For iron (Fe), the electron affinity is 0.15 eV.

Carbon (C) has an electron affinity of 1.26 eV.

Tables give the electron affinity of iodine (I) as 3.06 eV.

The electron affinity of uranium (U) is 0.31 eV.

The electron affinity of zinc (Zn) is not positive, as its atom forms no stable anion.

Germanium (Ge)'s electron affinity is 1.23 eV.

The measured electron affinity of bromine (Br) is 3.36 eV.

In the gas phase, cesium (Cs) has an electron affinity of 0.47 eV as a free atom.

The electron affinity of the potassium (K) atom is 0.50 eV.

Praseodymium (Pr)'s electron affinity is 0.11 eV.